| crystal | symmetry | case | theory | remark | result | measured |
|---|---|---|---|---|---|---|
| C13H18N2O6 | P-1, no. 2 | - | r²SCAN+rVV10 | - | energy above the hull (EAH) 129 meV/atom; atomization energy per atom 4.77 eV atom⁻¹; ρ 1.51 g/cm³ | - |
| SiSe2 | P2_1/c, no. 14 | substitutional Ir impurity at the Si site (site 2 of 2), sublattice concentration 1/8 | HSE06+D3(BJ) | doubtful: this method may have relaxed the cell to another structure than the given one | calculated largest eigenvalue gap in the neighborhood of the Fermi level 0.733 eV; calculated energy gap between occupied and unoccupied states 0.000 eV | undoped SiSe2 (phase not stated): band gap 2.4 eV |
| Ga3Pd4Ge | R3, no. 146 | - | r2SCAN meta-GGA | - | B_0 141 GPa | - |
| CaAu2In | P63/mmc | - | r2SCAN meta-GGA | - | average Bader charge of Ca 1.44 e; average Bader charge of Au -0.95 e; average Bader charge of In 0.46 e | - |
| K4Si23 clathrate | - | - | r2SCAN meta-GGA | - | number of 3p electrons per potassium atom in filled states 6.0; occupied K 3p band center relative to the Fermi level -15.74 eV; number of 3p electrons per silicon atom in filled states 2.9; occupied Si 3p band center relative to the Fermi level -4.70 eV | - |
| GaZn2Cu4Mg | P4/mmm, no. 123 | - | DFT-LDA | - | electronic DOS in a window of about ±0.2 eV centered on the Fermi energy 0.218 states/eV per atom | - |
| ZnHf2N | P6_3/mmc, no. 194 | - | r2SCAN meta-GGA | - | optical absorption per unit volume of a small spherical particle in water between 400 and 700 nm 16 μm²/μm³; optical absorption per unit volume of a small spherical particle in water between 700 and 1350 nm 5.4 μm²/μm³ | - |
| MgB2H8 | F222, no. 22 | - | r2SCAN meta-GGA | - | boron electric field gradient (V_zz) 0.26 ×10²¹ V/m²; quadrupole asymmetry parameter for boron 0.47; magnitude of C_Q(B) 0.251 MHz; max. NQR freq. (B) 0.130 MHz | - |
| AlAuO2 | Pna2_1, no. 33 | - | DFT (PBEsol) | without LO-TO splitting | highest phonon wavenumber at q = 0 (without LO–TO splitting) 824 1/cm | - |
| PdK2Cl4 | P4/mmm, no. 123 | - | r²SCAN+rVV10 | - | m_e* 1.10 m_e | - |
| Fe7Nb4Ge | P-3m1, no. 164 | - | r2SCAN meta-GGA | - | formation energy -0.13 eV atom⁻¹ | - |
| CuTl2RbO2 | Pnnm, no. 58 | - | r²SCAN+rVV10 | - | effective electron mass in the a direction 0.24 m_e; conduction-band effective mass along b 0.50 m_e; electron effective mass along [001] 1.3 m_e | - |
| monolayer GeSe on VTe2 | - | - | r²SCAN+rVV10 | - | work of adhesion W_adh for rigid separation 0.340 J m-2; interfacial separation d_int 3.483 Å; work function Φ of the contact 4.761 eV; shift of the vacuum level caused by the 2D overlayer 0.015 eV | - |
| Sc2Ni2Sn3 | Cmcm | - | r2SCAN meta-GGA | - | ε_2^inter(0.5 eV) 48; ε_2^inter(0.75 eV) 32; ε_2^inter(1 eV) 29; ε_2^inter(1.25 eV) 34; ε_2^inter(1.5 eV) 24; ε_2^inter(2 eV) 18 | - |
| orthorhombic barium titanate (100) on a cubic germanium telluride (100) substrate | - | - | r²SCAN+rVV10 | - | work of separation (WoS) 0.70 J m-2; minimum interfacial distance 2.97 Å; interfacial dipole 0.79 eV | - |
| Ge0.875Si0.125–germanium heterointerface, strained to Ge (001) | - | - | HSE06 + spin-orbit coupling | - | conduction band lineup (second layer measured from the first layer) -0.016 eV; valence band lineup (first layer measured from the second layer) -0.080 eV; calculated E_g(first layer) 0.811 eV; calculated E_g(second layer) 0.716 eV | - |
| hexagonal niobium disilicide (10-10) on an orthorhombic calcium bromide (110) substrate | - | - | r²SCAN+rVV10 | this method failed a lab check: work of separation | work of separation (WoS) 0.649 J m-2 | - |
| CuZrY | P4/nmm, no. 129 | - | r2SCAN meta-GGA | - | λ at the reflectance dip 480 nm; reflectivity at the dip wavelength 45 % | - |
| Zn2InTaN4 | Pmn21 | - | r2SCAN meta-GGA | - | zinc electric field gradient (V_zz) 0.73 ×10²¹ V/m²; quadrupole asymmetry parameter for zinc 0.99; magnitude of C_Q(Zn) 2.15 MHz; max. NQR freq. (Zn) 0.570 MHz; indium electric field gradient (V_zz) -4.86 ×10²¹ V/m²; quadrupole asymmetry parameter for indium 0.43 | - |
| Sr0.509Pb0.491S | Fm-3m, no. 225 | random solid solution | r²SCAN+rVV10 | - | enthalpy of mixing 2.9 meV/atom; regular-solution interaction parameter 0.023 eV per shared site; ρ 5.52 g/cm³; departure of the cell volume from Vegard's law (positive if larger) 0.3 % | - |
| LuSe2 | C2/m, no. 12 | - | HSE06 hybrid DFT | - | calculated electronic band gap 1.61 eV | - |
| CsCl-type AlCo | - | neutral Co-site vacancy | r2SCAN meta-GGA | - | net magnetic moment of the vacancy supercell relative to the pristine supercell 1.66 μB | - |
| CdZn3Se4 | Amm2 | Cr on Zn's site, site 4e at 0.5 0.25 0.25, in the growth that favours it most | r²SCAN+rVV10 with HSE06 band edges | - | ΔE_f(q = +2) with the Fermi energy at the VBM 0.31 eV; ΔE_f(q = +1) with the Fermi energy at the VBM 0.15 eV; ΔE_f(q = 0) with the Fermi energy at the VBM 0.80 eV; ΔE_f(q = -1) with the Fermi energy at the VBM 2.72 eV | - |
| CsSmTiS4 | P21/m | - | r²SCAN+rVV10 | 4f levels left out | calculated electronic band gap 2.45 eV | - |
| TaNiAl | Amm2 | - | r2SCAN meta-GGA | - | electronic density of states at the Fermi level N(E_F) 0.77 per eV per atom | - |
| VN | P6_3/mmc, no. 194 | - | r2SCAN meta-GGA | - | net spin moment 0.00 μB per atom | - |
| CaCo2O2(PO4)2 | Fddd | - | r²SCAN+U | - | logarithmic volume derivative of the magnetic moment 0.83; modulus of hydrostatic compression 115 GPa | - |
| largely disordered SrZr on amorphous ZrO2 with 4.5 O/nm² between them | - | - | r²SCAN with HSE06 band edges | a learned potential made the glass; doubtful | p-type Schottky barrier height 4.46 eV | - |
| Al2S3 | C2/m, no. 12 | - | r2SCAN meta-GGA | - | shortest Al–S distance 2.35 Å | - |
| (C4H10O2N)Cl·H2O | P1, no. 1 | - | r²SCAN+rVV10 | - | atomic volume 8.7 Å^3/atom | volume 9.24 Å³/atom (110 K, diffraction) |
| Ag2BrCl3 | Pm, no. 6 | - | HISS | - | calculated electronic band gap 0.00 eV | - |
| Bi2Au3Rb3 | R-3m, no. 166 | - | r²SCAN+rVV10 | - | electron eff. mass (ab plane) 0.20 m_e; electron effective mass along [001] 1.4 m_e | - |